DFT results

titanium monotelluride [#109] | LDA | cell volume per atom 20.3 Å³ per atom; vs experiment: TiTe (P63/mmc): volume = 20.34 Å³/atom (diffraction)
La6UO12 [#148], positive charge carriers (holes) | r2SCAN with spin–orbit coupling (remark: The holes are so heavy that they may hop rather than move in bands, which the calculation assumes) | S (300 K, doping 1e+18 cm⁻³) 806 uV/K | S (300 K, doping 1e+19 cm⁻³) 608 uV/K | S (300 K, doping 1e+20 cm⁻³) 409 uV/K | S (300 K, doping 1e+21 cm⁻³) 209 uV/K
half-Heusler TiFeSb | r²SCAN | slope of ln(magnetic moment) vs. ln(volume) 2.63 | B 101 GPa
AmTa2O7 [#12] | r²SCAN | electron DOS effective mass 7.4 m_0 | effective density of states for electrons at T = 300 K 5e+20 per cm³ | energy of the next same-spin conduction band above the lowest conduction band 0.01 eV | separation between the spin-up and spin-down conduction band minima 2.17 eV | hole effective mass 9.4 m_0 | hole density-of-states effective mass 4.9 m_0